Within DFT-PBE, FeOCl-type hafnium nitride bromide is found to have an average volume per atom of 24 Å³/atom. Measurements on it find a volume of 21.12 Å³/atom (diffraction).